Calculated properties

With r2SCAN meta-GGA, we obtain for palladium dissolved at low concentration in cubic TaN (remark: it replaces Ta) an enthalpy of dissolution per solute atom at saturation of 0.72 eV and a volume change of 11.4 Å³ per solute atom. Calculations on B1 YAs with r²SCAN with spin–orbit coupling (remark: The undoped crystal's own electrons and holes change the coefficient by 10 μV/K or more up to 10²⁰ per cm³ at 300 K, up to 10²⁰ at 600 K and up to 10²¹ at 900 K, and the second set's often at heavier doping and lower temperature too. Those values, of which some even have their sign reversed, hang on the overlap, and on giving electrons and holes the same relaxation time. r2SCAN can close a real gap. HSE06 gives these bands no gap) yield an undoped Seebeck coefficient at 300 K of -10 μV/K, an undoped Seebeck coefficient at 600 K of -18 μV/K and an undoped Seebeck coefficient at 900 K of -23 μV/K. With HSE06 hybrid DFT, we obtain for CsK2Cu3As2 [R-3m] (at 8 GPa) a calculated band-gap energy of 1.5 eV. Calculations on ZrRhP [Pnma] with r2SCAN meta-GGA yield a mean vibrational wavenumber of the Zr sublattice of 182 1/cm, a mean vibrational wavenumber of the Rh sublattice of 155 1/cm and a mean vibrational wavenumber of the P sublattice of 317 1/cm. Calculations on rock-salt ZrN (-2.4% biaxial strain in the (111) plane) with LAK yield a mean atomic volume of 12 Å3/atom. In the lab, unstrained ZrN (Fm-3m) shows a volume of 11.99 Å³/atom (diffraction). With r²SCAN+rVV10, we obtain for C18H15BrNO3P [P-1] a m* of holes at 20° from the normal to (100) of 19 m₀. With r2SCAN meta-GGA, we obtain for Al2 Dy3 Ni6 [Im-3m] a λ of 0.33, a relative contribution of the three lowest phonon branches to λ of 6 %, a T_c (superconducting, no 4f moments) of 0.00 K, a superconducting transition temperature from an anisotropic calculation without 4f moments of 0.15 K, a renormalized Sommerfeld coefficient γ_0(1 + λ_ep) of 19 mJ/(K² mol of formula units) and a N(E_F) for both spins of 0.54 per eV per atom. Calculations on As3 Mn1 O9 [C2221] with r²SCAN+U yield a formation enthalpy of -1.4 eV per atom. Calculations on Al2 Mg2 N4 Sr1 [Cm] with r2SCAN meta-GGA yield an aluminum 3p occupation number per atom of 0.9, a mean energy of the filled aluminum 3p states measured from the valence band edge of -3.20 eV, a nitrogen 2p occupation number per atom of 4.8 and a mean energy of the filled nitrogen 2p states measured from the valence band edge of -2.04 eV. Calculations on Li4 Mn1 Ni3 O16 P4 [Pm] with r²SCAN+U yield a mean atomic volume of 10 Å3/atom. Calculations on La5Pd2Al [I4/mcm] with r2SCAN meta-GGA yield an interband ε_2 at 3 eV of 7.6 and an interband ε_2 at 5 eV of 5.9. Calculations on the (001) surface of AlPO4·2H2O [P21/c] (ending in half a plane of H over O, H, O, O, PH, AlO, O, H, O and OH, from the bulk band edges) with r2SCAN meta-GGA yield a surface electron affinity of 1.8 eV. With r²SCAN+rVV10, we obtain for C12H11Br2HgN9O [P-1] a nitrogen 2p occupation number per atom of 3.3, a mean energy of the filled nitrogen 2p states measured from the valence band edge of -4.04 eV, a hydrogen 1s occupation number per atom of 0.6, a mean energy of the filled hydrogen 1s states measured from the valence band edge of -5.83 eV, a bromine 4p occupation number per atom of 5.5 and a mean energy of the filled bromine 4p states measured from the valence band edge of -0.74 eV. With r2SCAN meta-GGA, we obtain for Ge2 Ir1 Pd1 Y1 [I-4m2] a real part of the dielectric function at 633 nm of 0.18 and an imaginary part of the dielectric constant at a wavelength of 633 nm of 13. With HSE06 hybrid DFT, we obtain for Er3 Ga1 Ni1 S7 [P63] (remark: 4f levels left out) a calculated E_g^dir of 2.96 eV. Calculations on CdGa4Bi4Se [R3m] (at 2 GPa) with HSE06 hybrid DFT yield a calculated band-gap energy of 0.0 eV. Calculations on cubic TiN(100) on monoclinic MgWO4(010) with r²SCAN+rVV10 yield a shortest film–substrate distance of 2.16 Å and an interface dipole of -0.551 eV. With r²SCAN+D4, we obtain for As1 S10 Ta2 [P21212] a mean atomic volume of 26 Å3/atom. With r2SCAN meta-GGA, we obtain for Ag16 Cu8 O32 Os1 P7 [P1] a shear modulus of 20 GPa and an E of 55 GPa. Calculations on a V(Nb) center in I4 Nb1 [Cmc21] with HSE06 hybrid DFT (remark: further charges may be stable) yield a trap level E_t − E_v (1-/1+) of 0.57 eV and a trap depth E_c − E_t (1-/1+) of 0.44 eV. Calculations on As1 Te1 Y1 [P4/nmm] (at 1.5 GPa) with GGA-PBEsol yield a calculated band-gap energy of 0.0 eV. With rVV10, we obtain for 2H-WTe2 [P63/mmc] (-0.8% uniaxial strain along [0001]) a min. optical phonon freq. at Γ (imag. as negative) of 22.16 1/cm. With r²SCAN+rVV10, we obtain for Ca4 Se3 Te1 [P2/c] a tellurium 5s occupation number per atom of 1.8, a mean energy of the filled tellurium 5s states measured from the valence band edge of -9.90 eV, a tellurium 5p occupation number per atom of 5.4, a mean energy of the filled tellurium 5p states measured from the valence band edge of -1.39 eV, a selenium 4p occupation number per atom of 5.4 and a mean energy of the filled selenium 4p states measured from the valence band edge of -1.83 eV. With r²SCAN+U, we obtain for Ba1 Cs1 Mn1 O4 [Pnma] an effective density of states in the valence band at 300 K of 4.9e+20 per cm³, a ΔE to next VB (same spin) of 0.00 eV and a separation of the valence-band edges of the two spin channels of 1.28 eV. Calculations on Al2 Mn1 Ta1 [P4mm] with r2SCAN meta-GGA yield a principal EFG component V_zz at the Ta site of 15.2 ×10²¹ V/m², a η_Q(Ta) of 0.00, a modulus of the tantalum nuclear quadrupole coupling e²Qq/h of 1163 MHz, a maximum tantalum nuclear quadrupole resonance (NQR) frequency of 249 MHz, a principal EFG component V_zz at the Mn site of -1.86 ×10²¹ V/m² and a η_Q(Mn) of 0.00. Calculations on Pb1 S6 Sr5 [C2/m] with r²SCAN with spin–orbit coupling yield a r²SCAN bandgap including SOC of 2.92 eV. Calculations on O5 Se2 Sr1 [P-1] with r2SCAN meta-GGA yield a frequency of the strongest IR mode of 781 1/cm, an IR intensity of the most intense mode of 637 km/mol, a sum of infrared (IR) band intensities of 3855 km/mol and a highest longitudinal-optic (LO) polar mode frequency of 908 1/cm. With r2SCAN meta-GGA, we obtain for Al1 La1 P2 [Pnma] a total magnetic moment per atom of 0.0 Bohr magnetons per atom. With r²SCAN+rVV10, we obtain for Au1 Ba2 Ir1 N1 [P4/mmm] an interband ε_2 at 3 eV of 6.2 and an interband ε_2 at 5 eV of 6.1. Calculations on Al1 As4 In3 [Amm2] with r2SCAN meta-GGA yield a min. optical phonon freq. at Γ (imag. as negative) of 45.43 1/cm, a mean κ_lat (T = 300 K) of 16.55 W/m·K and an average lattice thermal conductivity of the isotopically pure crystal at 300 K of 16.57 W/m·K. Calculations on Fe1 O24 P6 Ti3 [R3] with r²SCAN+U yield an avg. Bader vol. (Fe) of 7.3 Å3, an avg. Bader vol. (Ti) of 6.7 Å3, an avg. Bader vol. (P) of 2.8 Å3 and an avg. Bader vol. (O) of 16.3 Å3. Calculations on tetragonal BaSrTi2O6(100) [perovskite (110)] on tetragonal AlInAs2(112) [zincblende (110)] with r²SCAN+rVV10 yield a work of interfacial separation of 1.37 J m-2, a shortest film–substrate distance of 1.80 Å and an interface dipole of -1.90 eV.